Computed values

Mg2Si [Fm-3m], pH: 7 | a Pourbaix diagram (r2SCAN, with tabulated energies of ions and oxides) | energy above the Pourbaix hull at pH = 7 and E = 1.23 V 7.26 eV per atom | fraction of non-O, non-H atoms dissolved or released as gas at pH 7 and 1.23 V 100 % | PBR based on oxygen-containing solid products (pH 7, 1.23 V) 0.0